DFT results

trigonal BaSn2 (P-3m1) / r2SCAN / mean atomic volume 36 Å³/atom [expt.: volume 34.65 Å³/atom (293 K, diffraction)]
rhombohedral Pb3Sc4O9 (R3) / r2SCAN / mean atomic volume 14 Å³/atom
monoclinic HfSnS4 (P2/m) / r2SCAN+rVV10 / mean atomic volume 23 Å³/atom
trigonal CaMg5P4 (P-3m1) / HSE06 / mean atomic volume 20 Å³/atom
antiferrodistortive EuTiO3 / r2SCAN / mean atomic volume 12 Å³/atom [expt.: EuTiO3 (Pm-3m): volume 11.91 Å³/atom (diffraction)]
LaGa2Si2 (P-3m1) / r2SCAN / mean atomic volume 22 Å³/atom
monoclinic Ag2Rh3O8 (C2/m) / r2SCAN / mean atomic volume 12 Å³/atom
monoclinic TeBr (C2/m) / PET-OMat-S+D3(BJ) (machine-learned potential) / mean atomic volume 32 Å³/atom
orthorhombic C5H3I2N (Fmm2) / rVV10 / mean atomic volume 16 Å³/atom [expt.: volume 16.30 Å³/atom (148 K, diffraction)]
orthorhombic Na2Cd2F7 (Cmmm) / r2SCAN / mean atomic volume 14 Å³/atom
laitakarite (Bi4Se3) (R-3m), -1.5% [1-100] uniaxial strain / SCAN+rVV10 / mean atomic volume 30 Å³/atom [expt.: unstrained Bi4Se3 (R-3m): volume 30.08 Å³/atom (diffraction)]
monoclinic Sr2SnPbSi (Pm), +2.4% (010) biaxial strain / HSE12s / mean atomic volume 33 Å³/atom
monoclinic KVP2O7 (P2_1/c) / r2SCAN+U / mean atomic volume 13 Å³/atom [expt.: volume 13.21 Å³/atom (diffraction)]
orthorhombic PaOCl2 (Pbam) / r2SCAN / mean atomic volume 23 Å³/atom
tetragonal Sr2Au4GaSi3 (P-4m2) / r2SCAN / mean atomic volume 20 Å³/atom
monoclinic Ru5Rh (C2/m) / PBEsol / mean atomic volume 13 Å³/atom
Ti2PdPtZn2In2 (P-4m2) / PBEsol / mean atomic volume 16 Å³/atom
monoclinic Ca2SbO2Se2 (C2/m) / r2SCAN / mean atomic volume 20 Å³/atom
triclinic Li2InAlSeS3 (P1), +0.8% (001) biaxial strain / r2SCAN / mean atomic volume 22 Å³/atom
Sc2CuInO5 (P3m1), at 9 GPa / MS1 / mean atomic volume 11 Å³/atom
hexagonal BaCdOPo (P6_3mc) / PBEsol+U / mean atomic volume 29 Å³/atom
triclinic Ho4Zr3O12 (P-1) / r2SCAN / mean atomic volume 13 Å³/atom
orthorhombic Mg3HfTi2Pd6 (Cmmm) / r2SCAN / mean atomic volume 16 Å³/atom
rhombohedral Fe13O14 (R-3) / r2SCAN+U / mean atomic volume 10 Å³/atom
orthorhombic CaIr2C2 (Fddd) / PBEsol / mean atomic volume 14 Å³/atom
orthorhombic Ag2SnTe3 (Cmc2_1) / PBEsol / mean atomic volume 32 Å³/atom
trigonal Ba3SnTi2O9 (P-3m1) / r2SCAN / mean atomic volume 13 Å³/atom
tetragonal CoNiGa2 (P4/mmm) / HSE06 (remark: doubtful) / mean atomic volume 12 Å³/atom
tetragonal Cd4MnTe5 (I-4) / r2SCAN+rVV10 / mean atomic volume 34 Å³/atom
trigonal Pb5Ge3O11 (P3) / BEEF-vdW / mean atomic volume 18 Å³/atom [expt.: volume 16.95 Å³/atom (298 K, diffraction)]
monoclinic Au8ZnAl2 (C2/m) / r2SCAN / mean atomic volume 17 Å³/atom
orthorhombic BaCaAg2Sn2 (Imm2), -1.5% (100) biaxial strain / MACE-MPA-0 (machine-learned potential) / mean atomic volume 28 Å³/atom